| Compound | Symmetry | System | Method | Result | expt. |
|---|---|---|---|---|---|
| rhombohedral PdPtF$_6$ | #148 | - | r²SCAN and HSE06 | highest polar longitudinal frequency 633 cm-1 | - |
| Bi2MoO4(TeO3)2 | C2/c | - | r²SCAN+rVV10 | shear modulus 29 GPa; Young's modulus 75 GPa | - |
| hexagonal La$_2$Cu$_2$SnSi | #187 | - | r2SCAN meta-GGA | permittivity at 633 nm (ε1) 1.5; permittivity at 633 nm (ε2) 14 | - |
| L12 lanthanum tristannide | #221 | - | AM05 | volume 26.9 Å³ per atom | volume = 27.34 Å³/atom (diffraction) |
| rock-salt indium antimonide | #225 | (110) slab | r²SCAN+rVV10 | surface energy 0.65 J/m² | - |
| orthorhombic scandium monogermanide | #62 | - | r2SCAN meta-GGA | mean Bader charge (Sc) 1.47 e; mean Bader charge (Ge) -1.47 e | - |
| orthorhombic Hg(ClO$_3$)(OH) | #57 | - | r²SCAN+rVV10 shifted to the HSE06 gap | refractive index at long wavelengths 1.79; electronic permittivity 3.21; refractive index at 589 nm 1.82; birefringence at long wavelengths 0.162; birefringence at 589 nm 0.171; Abbe number 39 | - |
| beta-silver bismuth selenide | - | - | r2SCAN meta-GGA | volume 24.8 Å³ per atom | volume = 24.77 Å³/atom (diffraction) |